First-principles data

Formula, Symmetry, measured, Functional, Remark, Result
spinel LiV2O4, -, -, r2SCAN+U, -, theoretical density 4.11 g/cm^3; E_compound − E_competing phases 25 meV/atom; electronic DOS g(EF) 0.07 per eV per atom
GaPO4, "R-3, #148", "GaPO4 (α-quartz homeotype, P3121): density = 3.57 g/cm³ (single crystal, 298 K)", DFT-r2SCAN, -, theoretical density 1.94 g/cm^3
Nb-W-Mo-Co compound NbWMo2Co12, "P-6m2, #187", -, DFT-PBEsol, -, theoretical density 10.92 g/cm^3; mean nearest-neighbor separation 2.452 angstrom; cell length a 5.051 angstrom; cell parameter along the c axis 8.092 angstrom; average of the 12 shortest interatomic distances from the Nb site 2.538 angstrom
Cu3AsTe4, "I-42m, #121", -, DFT-r2SCAN, -, theoretical density 6.079 g/cm^3; mean nearest-neighbor separation 2.561 angstrom; cell length a 5.983 angstrom; cell parameter along the c axis 11.84 angstrom; average of the 4 shortest interatomic distances from the As site 2.696 angstrom
B-type Sc2O3, "C2/m, #12", "density = 4.163 g/cm³ (monoclinic); Sc2O3 (Ia-3): cohesive energy = 7.03 eV per atom (with the zero-point motion left in, extrapolated to 0 K, from enthalpies of formation and atomisation)", DFT-r2SCAN, -, theoretical density 4.14 g/cm^3; E_compound − E_competing phases 66 meV/atom; E_coh 7.11 eV/atom
Os2B3, P63/mmc, "density = 14.48 g/cm³ (hexagonal, theoretical density from lattice), a = 2.915, c = 12.921 Å (neutron powder diffraction)", DFT-r2SCAN, -, theoretical density 14.34 g/cm^3; mean nearest-neighbor separation 2.067 angstrom; cell length a 2.928 angstrom; cell parameter along the c axis 12.88 angstrom; average of the 7 shortest interatomic distances from the Os site 2.201 angstrom
Y-Sc-Fe compound YScFe4, "F-43m, #216", -, DFT-r2SCAN, -, theoretical density 6.33 g/cm^3
BC18O2F15, "P-1, #2", -, r2SCAN+rVV10, -, theoretical density 2.13 g/cm^3; E_compound − E_competing phases 392 meV/atom; E_coh 5.46 eV/atom
EuScGe (europium scandium germanide), "I4/mmm, #139", -, DFT-r2SCAN, -, theoretical density 5.82 g/cm^3; E_compound − E_competing phases 16 meV/atom; E_coh 4.11 eV/atom; electronic DOS g(EF) 0.34 per eV per atom
Cu2ZnSiTe3S, "Cm, #8", -, r2SCAN+rVV10, -, theoretical density 5.54 g/cm^3; E_compound − E_competing phases 45 meV/atom; E_coh 3.46 eV/atom
RaTcO3 (radium technetium oxide), "Pm-3m, #221", -, DFT-r2SCAN, -, theoretical density 9.08 g/cm^3; E_compound − E_competing phases 38 meV/atom; E_coh 5.55 eV/atom
CaB3C, P4/mbm, -, DFT-r2SCAN, -, theoretical density 2.97 g/cm^3; E_compound − E_competing phases 66 meV/atom; E_coh 6.04 eV/atom; electronic DOS g(EF) 0.11 per eV per atom
amorphous Mg48Si36Sr16 oxynitride with 20% N, -, -, a learned potential, -, mass per unit volume 3.181 g/cm^3; number of atoms per unit volume 77.759 atoms/nm³; average coordination number of the cations 4.823
amorphous Sn66Hf18In16 oxide, -, -, r2SCAN+rVV10, a learned potential made the glass, mass per unit volume 7.19 g/cm^3
Ba2FeCrO5 (barium iron chromium oxide), "P4/nmm, #129", -, r2SCAN+U, -, theoretical density 5.99 g/cm^3; E_compound − E_competing phases 95 meV/atom; electronic DOS g(EF) 0.06 per eV per atom
Ge3Se4, "I-42m, #121", -, r2SCAN+rVV10, -, theoretical density 5.82 g/cm^3; E_compound − E_competing phases 187 meV/atom; E_coh 3.36 eV/atom; electronic DOS g(EF) 0.40 per eV per atom
LiB6N4, "P-3m1, #164", -, DFT-r2SCAN, -, theoretical density 2.08 g/cm^3; E_coh 6.17 eV/atom
SrRh6As4 (strontium rhodium arsenide), "P-6m2, #187", -, DFT-r2SCAN, -, theoretical density 9.58 g/cm^3; E_compound − E_competing phases 15 meV/atom; E_coh 4.85 eV/atom; electronic DOS g(EF) 0.48 per eV per atom
Mn(O2)(OH)2·4H2O, C2/c, -, r2SCAN+U+rVV10, -, theoretical density 2.06 g/cm^3; E_compound − E_competing phases 84 meV/atom
U-Pb compound UPb3, "Pm-3m, #221", "density = 12.98 g/cm³ (AuCu3 type, calculated from X-ray lattice constant)", DFT-r2SCAN, -, theoretical density 12.4 g/cm^3
M′-type NdTaO4, -, -, DFT-r2SCAN, -, theoretical density 8.13 g/cm^3; E_compound − E_competing phases -67 meV/atom
Hf0.73Sr0.15Si0.12O1.85 glass, -, -, r2SCAN+rVV10, a learned potential made the glass, density (d) 7.854 g/cm^3; Young's modulus of elasticity 124.650 GPa; average coordination number of the cations 6.180; mean bond length ⟨d⟩ 2.157 angstrom; energy of formation from the elements -3.598 eV/atom
PdGeS4, P2/m, -, rev-vdW-DF2, -, theoretical density 4.522 g/cm^3; mean nearest-neighbor separation 2.395 angstrom; cell length a 5.361 angstrom; b-axis length 3.495 angstrom; cell parameter along the c axis 6.025 angstrom; conventional unit-cell parameter β 91.45 °
WO2F, "C2/c, #15", -, r2SCAN+U, -, theoretical density 6.59 g/cm^3
V-Mo compound V4Mo, "R-3m, #166", -, DFT-r2SCAN, -, theoretical density 7.27 g/cm^3
Hf0.83Lu0.17O1.92 glass, -, -, r2SCAN+rVV10, a learned potential made the glass, mass per unit volume 9.41 g/cm^3
PbZn3S4 (lead zinc sulfide), "P-43m, #215", -, DFT-r2SCAN, -, theoretical density 4.785 g/cm^3; mean nearest-neighbor separation 2.431 angstrom; cell length a 5.693 angstrom; average of the 4 shortest interatomic distances from the Pb site 2.754 angstrom
Fe-Sn compound Fe7Sn, "Im-3m, #229", -, DFT-r2SCAN, -, theoretical density 8.25 g/cm^3; E_compound − E_competing phases 73 meV/atom; E_coh 4.42 eV/atom; electronic DOS g(EF) 0.47 per eV per atom
Ta6Mo12Ga5AlB24, Pmm2, -, DFT-r2SCAN, -, theoretical density 9.62 g/cm^3; E_compound − E_competing phases 24 meV/atom; E_coh 6.40 eV/atom; electronic DOS g(EF) 0.25 per eV per atom
V3GeC2, "P63/mmc, #194", -, DFT-r2SCAN, -, theoretical density 6.37 g/cm^3; E_compound − E_competing phases 33 meV/atom; E_coh 6.06 eV/atom; electronic DOS g(EF) 0.70 per eV per atom
Cu0.6W0.23Co0.1N0.07 glass, -, -, DFT-r2SCAN, a learned potential made the glass, density (d) 11.564 g/cm^3; average CN 11.563; mean bond length ⟨d⟩ 2.593 angstrom; energy of formation from the elements 0.264 eV/atom
ThRu4B4 (thorium ruthenium boride), "I41/acd, #142", -, DFT-r2SCAN, -, theoretical density 10.49 g/cm^3; E_compound − E_competing phases -68 meV/atom; E_coh 6.79 eV/atom; electronic DOS g(EF) 0.13 per eV per atom